Simulation summary

Calculations on CaRh3Ge6 (Cmcm) with r2SCAN meta-GGA yield an average volume per atom of 18.2 Å³ per atom.

Calculations on AgMnO6Te (No. 163) with r2SCAN meta-GGA yield a N(EF) with SOC of 0.29 per eV per atom.

Calculations on CaF5Ti (No. 15) with r2SCAN+U yield a mean-field transition temperature TMF of 7.8 K, an asymptotic Curie temperature of 7.8 K and a magnon bandwidth W of 8.1 meV.

Calculations on a S atom occupying an As lattice site (S_As) in cubic indium(III) arsenide (No. 216) with HSE06 hybrid DFT (remark: further charges may be stable) yield a charge-state transition level (1+/0) referenced to the VBM of 0.43 eV and a charge-state transition level (1+/0) under the CBM of 0.00 eV.

Calculations on GePd5 (No. 65) with r2SCAN meta-GGA yield an average Pd Bader charge of -0.11 e and an average Ge Bader charge of 0.53 e.

Calculations on the (210) face of F3NSr3 (No. 221) (half a layer of SrF2 termination above Sr2NF, from the bulk band edges) with HSE06 hybrid DFT yield a surface EA of 0.53 eV.

With r2SCAN meta-GGA, we obtain for AsSiTi (No. 129) a Ti-site Vzz of -0.44 ×10²¹ V/m², a η of the EFG at Ti of 0.00, a magnitude of the Ti quadrupole coupling constant of 2.61 MHz, a highest Ti NQR frequency of 0.560 MHz, a Si-site Vzz of -3.78 ×10²¹ V/m² and a η of the EFG at Si of 0.00.

Calculations on AgB3O5 (No. 33) with r2SCAN meta-GGA yield a bulk-to-shear modulus ratio of 2.23, a longitudinal sound velocity vL of 6.90 km s⁻¹, a transverse sound velocity of 3.66 km s⁻¹, an average sound velocity of 4.09 km s⁻¹, a Debye temperature of 579 K and a minimum lattice thermal conductivity κ_min of 1.8 W/(m K).

Calculations on monoclinic potassium hexachlorotellurate with r2SCAN+rVV10 yield a vibrational Helmholtz free energy at 50 K of 23 meV atom⁻¹, a vibrational Helmholtz free energy at 100 K of 17 meV atom⁻¹, a vibrational Helmholtz free energy at 298 K of -47 meV atom⁻¹, a vibrational Helmholtz free energy at 600 K of -206 meV atom⁻¹ and a vibrational Helmholtz free energy at 1000 K of -476 meV atom⁻¹.

Calculations on Au2Mg2YZn2 (No. 166) with r2SCAN meta-GGA yield an Y 4d projected DOS at the Fermi level (states/eV per Y atom) of 1.03, an Au 5d projected DOS at the Fermi level (states/eV per Au atom) of 0.049 and a Zn 3d projected DOS at the Fermi level (states/eV per Zn atom) of 0.008.

Calculations on AuLa2Pt3Sb4 (No. 115) with r2SCAN meta-GGA yield a formation energy of -0.91 eV/atom.

With r2SCAN+U, we obtain for BaUMoO6 (C2/c) an average volume per atom of 16.9 Å³ per atom.

With HSE06 hybrid DFT, we obtain for C on P's site in ZnSiAsP (I212121) a charge-state transition level (0/1−) referenced to the VBM of 0.04 eV and a charge-state transition level (0/1−) under the CBM of 1.78 eV.

Calculations on the (010) surface of Al2BAs3 (Imm2) (11.4 Å film) with HSE12 yield a surface EA of 3.71 eV.

Calculations on Mn2W (No. 12) with r2SCAN+SOC yield a D(E) averaged from about 0.2 eV below to about 0.2 eV above EF of 0.753 states/eV per atom, a maximum site-projected spin moment of 2.795 μ_B and a magnitude of the largest atomic orbital magnetic moment of 0.018 μ_B.

Calculations on CoPtRh2 (No. 119) with SCAN yield a total magnetic moment per atom of 0.67 μ_B/atom.

Calculations on stannite Cu2GeHgS4 (No. 121) with r2SCAN meta-GGA yield an average volume per atom of 19.9 Å³ per atom. Experimentally, it has a volume of 19.84 Å³/atom (diffraction).

Calculations on a Hg antisite on the Mg site (Hg_Mg) in ordered Mg0.5Hg0.5S (No. 156) (in the growth limit that most favours this defect) with r2SCAN with HSE06 band edges yield a defect formation energy ΔHD,q (q = +4, EF = EV) of -0.07 eV, a defect formation energy ΔHD,q (q = +3, EF = EV) of 0.71 eV, a defect formation energy ΔHD,q (q = +2, EF = EV) of 0.14 eV and a defect formation energy ΔHD,q (q = 0, EF = EV) of 0.04 eV.

Calculations on ordered Cd0.5Zn0.5 (No. 187) with r2SCAN meta-GGA yield an average volume per atom of 18.2 Å³ per atom.

With r2SCAN meta-GGA, we obtain for GeMnYb (No. 62) an absorptive part of the interband relative permittivity at 0.5 eV of 42, an absorptive part of the interband relative permittivity at 0.75 eV of 22, an absorptive part of the interband relative permittivity at 1 eV of 16, an absorptive part of the interband relative permittivity at 1.25 eV of 14, an absorptive part of the interband relative permittivity at 1.5 eV of 16 and an absorptive part of the interband relative permittivity at 2 eV of 20.

Calculations on the (100) face of AuPd5 (No. 12) (6.8 Å slab) with DFT (PBEsol) yield a work function Φ of 5.45 eV.

Calculations on Sc2HfIr (Cmcm) with r2SCAN meta-GGA yield a G of 30.6 GPa, an E of 82.1 GPa, a Poisson's ratio of 0.34, a mass density of 9.12 g/cm3, a bulk modulus of elasticity of 85.6 GPa and a universal anisotropy index A^U of 2.0.

Calculations on KN3 (potassium azide) (No. 166) (shear strain of +2.25% between the [1-100] and [11-20] directions) with DFT (PBEsol) yield an εs of 4.6. Experiment gives unstrained KN3 (I4/mcm) a static permittivity of 6.9.

With r2SCAN meta-GGA, we obtain for LaOS (No. 64) (300 K) a κL of 5.9 W/(m K), a κ_lat without phonon-isotope scattering of 6.0 W/(m K), a κL at 100 nm grain size of 4.0 W/(m K), a thermal diffusivity due to phonons of 3.2 mm²/s, an isochoric heat capacity Cv of 1.86 MJ/(m³ K) and a heat-capacity-weighted anharmonic linewidth-to-frequency ratio in percent of 2.0.

With r2SCAN meta-GGA, we obtain for C3N6Y2 (No. 12) a lowest optical phonon frequency at Γ (imaginary shown as negative) of 110.5 cm-1.

Calculations on Ba2GaNbO6 (No. 225) with N12 (remark: doubtful) yield a hole effective mass (harmonic mean over directions) of 1.372 mₑ.

Calculations on ErAgW2O8 (C2/m) with r2SCAN meta-GGA yield a bulk-to-shear modulus ratio of 2.67, a longitudinal sound velocity vL of 4.62 km s⁻¹, a transverse sound velocity of 2.31 km s⁻¹, an average sound velocity of 2.59 km s⁻¹, a Debye temperature of 333 K and a minimum lattice thermal conductivity κ_min of 0.96 W/(m K).

Calculations on MgBr2·H2O (No. 62) with r2SCAN+rVV10 yield an a-axis electron effective mass of 0.32 mₑ, an electron effective mass me* along the b direction of 0.33 mₑ and a conduction-band effective mass along c of 0.35 mₑ.

Calculations on Cd2B2O5 (P-1) with r2SCAN shifted to the HSE06 gap yield an index of refraction at 33° to the a-axis for a wavelength of 589 nm of 1.72, a refractive index at 589 nm in a direction 27° from the b axis of 1.79 and a n(589 nm) at 26° from c of 1.81.

With DD-RSH-CAM, we obtain for a W atom occupying a Nb lattice site (W_Nb) in N3NbSr2 (No. 15) a charge-state transition level (1+/0) referenced to the VBM of 3.06 eV, a charge-state transition level (1+/0) under the CBM of 0.83 eV, a charge-state transition level (0/1−) referenced to the VBM of 3.50 eV and a charge-state transition level (0/1−) under the CBM of 0.38 eV.

With r2SCAN+rVV10, we obtain for SbSc2Te (No. 160) an elastic stiffness C11 of 112 GPa, an elastic stiffness C12 of 39.0 GPa, an elastic stiffness C13 of 48.5 GPa, an elastic stiffness C33 of 128 GPa, an elastic stiffness C44 of 47.9 GPa and an elastic stiffness C14 of -10.5 GPa.

With r2SCAN meta-GGA, we obtain for Au3PdZn (No. 2) a resistivity–mean free path product along the worst axis of 11.7 ×10⁻¹⁶ Ω m².